Formula; Symmetry; expt.; Method; Remark; Result
trigonal Mg1 Nb2 O6; P-31m, #162; Mg1 Nb2 O6 (Pbcn): formation enthalpy = -2576 kJ/mol (powder, DSC heat of reaction of MgO with Nb2O5); DFT (PBEsol); -; formation energy per atom -2.74 eV/atom
rhombohedral Mg4 Si1 Sn1; R-3m, #166; -; hybrid DFT (HSE06); -; "electronic contribution to the dielectric constant 14.3; refractive index n 3.78; optical birefringence 0.013; reflectance R (hν < Eg) 0.338; electronic polarisability 27.4 Å³ per formula unit"
LaCu2 (0001)/Ag2BaS2 (0001); -; -; r2SCAN+rVV10 with HSE06 band edges; this method failed a lab check: a barrier's change between two metals on one substrate; "φBn 0.50 eV; φBp 1.48 eV"
triclinic Ag1 Co1 O3; P-1, #2; -; r2SCAN+U; -; "mh* at 19° from [1−11] 1.3 m0; hole effective mass at 5° from the b axis 3.1 m0; mh* at 7° from [10−1] 5.6 m0"